DFT results

We ran HSE06 on GaAl2P3 [Immm, no. 71] and found that its volume per atom is 16.3 Å3/atom.
We ran r²SCAN on Rb3PdH5 [P4/mbm, no. 127] and found that its first-neighbor distance r(Pd–H) is 1.65 Å and its first-neighbor distance r(Rb–H) is 2.83 Å.
We ran r²SCAN on Sr2AgIn3Al4 [P-4m2, no. 115] and found that its Sr 4d partial density of states at the Fermi level per eV per Sr atom is 0.27, its Ag 4d partial density of states at the Fermi level per eV per Ag atom is 0.052, its In 5s partial density of states at the Fermi level per eV per In atom is 0.016, its In 5p partial density of states at the Fermi level per eV per In atom is 0.18 and its Al 3p partial density of states at the Fermi level per eV per Al atom is 0.22.
When ScMg3 [P63/mmc, no. 194] is calculated with r²SCAN, the Sc 3d partial density of states at the Fermi level per eV per Sc atom is 2.42.
When CaPt3 [R-3m, no. 166] is calculated with r²SCAN, the G is 65.6 GPa, the Young modulus is 174 GPa, the Poisson's ratio is 0.32, the mass per unit volume is 14.1 g/cc, the modulus of hydrostatic compression is 165 GPa and the Ranganathan–Ostoja-Starzewski anisotropy index is 0.39.
When FeRh2Al8 [Immm] is calculated with r²SCAN, the total magnetic moment per atom is 0.00 μB per atom.
When Pd (Fm-3m) is measured, the volume is 14.75 Å³/atom (diffraction). When Pd [Im-3m, no. 229] is calculated with HSE06, the volume per atom is 15.0 Å3/atom.
We ran HSE06 on Be2Si2C3 [R3m, no. 160] and found that its calculated energy gap is 2.77 eV.
When tetragonal NbAs(101) on tetragonal HgCdTe2(001) [zincblende (100)] is calculated with r2SCAN+rVV10, the smallest cross-interface atomic separation is 2.59 Å and the interfacial dipole is -0.13 eV.
We ran r²SCAN on RbKAs2F8 [C2, no. 5] and found that its total (electronic + ionic) dielectric constant is 6.2.
We ran r²SCAN on BaCuZn2 [Cmcm] (+1.5% uniaxial strain along [100]) and found that its longest Zn–X distance (X = first-shell neighbor) is 2.735 Å and its mean transverse strain ε_trans is -0.559 %.
When SrCaCuO2Cl2 [I4mm, no. 107] is calculated with r²SCAN, the first-neighbor distance r(Cu–O) is 1.95 Å, the first-neighbor distance r(Ca–O) is 2.46 Å, the first-neighbor distance r(Sr–O) is 2.62 Å and the first-neighbor distance r(Cu–Cl) is 2.73 Å.
When a (0001) slab of Fe2Se3 [R-3c, no. 167] is calculated with r²SCAN, the surface formation energy is 0.18 J/m^2.
We ran HSE06 on a chlorine dopant on an oxygen site (Cl_O) in CaP4O11 [Cmce, no. 64] (8f site, fractional coordinates 0, 0.13, 0.4) and found that its transition level (+/-) above Ev is 4.17 eV and its transition level (+/-) below Ec is 3.24 eV.
We ran r2SCAN+rVV10 with HSE06 band edges on I4mm Pb2ZrTiO6(110) [perovskite (100)] on I-4 Cu2ZnSnSe4(100) and found that its valence-band offset (Pb2ZrTiO6 minus Cu2ZnSnSe4) is -0.27 eV.
We ran r2SCAN+rVV10 on HgC4N3H5Cl2 [P21/m] and found that its phonon free energy at 50 K is 177 meV per atom, its phonon free energy at 100 K is 175 meV per atom, its phonon free energy at 200 K is 165 meV per atom, its phonon free energy at 298 K is 150 meV per atom, its phonon free energy at 600 K is 82 meV per atom and its phonon free energy at 1000 K is -50 meV per atom.
We ran r²SCAN on TaRuGe [Ima2] and found that its volume per atom is 15.2 Å3/atom.
We ran PBEsol on La4O4TeS [Cmmm, no. 65] and found that its effective mass of electrons is 0.66 m0.
We ran r²SCAN on ThMn7Pt24 [Pm-3m, no. 221] and found that its volume per atom is 15.5 Å3/atom.
We ran PBEsol on TiVPd2Si4 [P4/mmm, no. 123] and found that its volume per atom is 13.4 Å3/atom.
We ran PBEsol on MgCd2ZnO4 [R3m, no. 160] (remark: without LO-TO splitting) and found that its top zone-centre optical mode is 589 cm⁻¹.
When ScCoNi2B2 [Cccm, no. 66] is calculated with MS-B86bl, the volume per atom is 10.3 Å3/atom.
We ran r²SCAN on Zr5Bi3P [P63/mcm, no. 193] and found that its Zr 4d partial density of states at the Fermi level per eV per Zr atom is 1.06, its Bi 6s partial density of states at the Fermi level per eV per Bi atom is 0.039, its Bi 6p partial density of states at the Fermi level per eV per Bi atom is 0.15 and its P 3p partial density of states at the Fermi level per eV per P atom is 0.20.
We ran r2SCAN+rVV10 on KLiLaTe4 [P4/nmm] and found that its plasma frequency ωp is 4.55 eV, its root-mean-square Fermi velocity is 9.27 ×10⁵ m/s, its ρ0λ product is 27.6 ×10⁻¹⁶ Ω m², its plasma frequency along the direction where it is lowest is 0.10 eV, its ωp,max is 5.57 eV and its ρ0λ along the best axis is 18.4 ×10⁻¹⁶ Ω m².